Computed values

With r²SCAN, quasi-harmonic to first order, we obtain for LaEu₃Pd₄ (#229) a mean linear thermal expansion coefficient at 300 K from r2SCAN of 16.7 ×10⁻⁶ K⁻¹, a mean linear CTE (300–1000 K, r2SCAN) of 17.0 ×10⁻⁶ K⁻¹, a r2SCAN Grüneisen parameter γ at 300 K of 1.82 and a r2SCAN thermal pressure coefficient at 300 K of 3.22 MPa/K. With r²SCAN+rVV10, we obtain for TlCaBr₃ (thallium calcium bromide) (#63) a volume of 31.7 Å³/atom. Measurements on LiBr (Fm-3m) find a band gap of 7.6 eV. Calculations on rock-salt lithium bromide with GW (G₀W₀@PBE) yield a computed minimum direct band gap of 7.247 eV. As measured, CsBr (CsCl type, Pm-3m) at ambient pressure has a band gap of 7.3 eV (mostly low-temperature values). Calculations on B2 cesium bromide (P = 8 GPa) with r²SCAN+D3(BJ) yield a computed minimum direct band gap of 4.870 eV. Calculations on half-Heusler LiGaSn with r2SCAN yield a net magnetization of 0.00 μB per atom. When CdTe (zincblende, F-43m) is measured, the electron mass is 0.1 m_e. With LDA, we obtain for wurtzite cadmium telluride an electron band mass of 0.05 m0. With r2SCAN, we obtain for MgPdZn₂ (#216) a net magnetization of 0.00 μB per atom. With r2SCAN, we obtain for MgPdSn (F-43m) a smallest eigenvalue of the plasma frequency tensor of 7.57 eV, a total solar absorptance of a smooth, flat surface of 20 %, a LSPR quality factor −ε′/ε″ (λ = 633 nm) of 4.43, a spectral reflectance at 633 nm of 89 % and a visible light transmittance of a film 10 nm thick of 68 %. Calculations on B2 ScCu with r2SCAN yield a G-modulus of 45 GPa and a tensile modulus of 116 GPa. Calculations on NaOH (sodium hydroxide) (#15) with PBE yield a net magnetization of 0.00 μB per atom. Calculations on NaTmTi₂O₆ (#31) with r²SCAN, of the electrons alone, at long wavelengths yield an optical birefringence of 0.103 and a refractive index (RI) of 2.349. Calculations on SrSnN₂ (#166) with r2SCAN yield a ρ of 6.74 g/cm³, an energy relative to the most stable decomposition products of 80 meV/atom and an E_coh per atom of 4.07 eV/atom. Calculations on Ba5Mn6C2P6 (Pm) with r2SCAN yield an enthalpy of formation of -0.83 eV/atom. Calculations on a sheet of SnSSe (P21/m) (1 layer) with PET-OMat-S+D3(BJ) (machine-learned potential) yield a cleavage energy of 0.33 J/m^2. Calculations on GaAlSeS2 (P-3m1) with optB86b-vdW yield a computed band gap of 1.70 eV. Calculations on CaIn2Te2I2 (P3m1) (no spin) with r²SCAN+rVV10 yield a volume of 37.7 Å³/atom.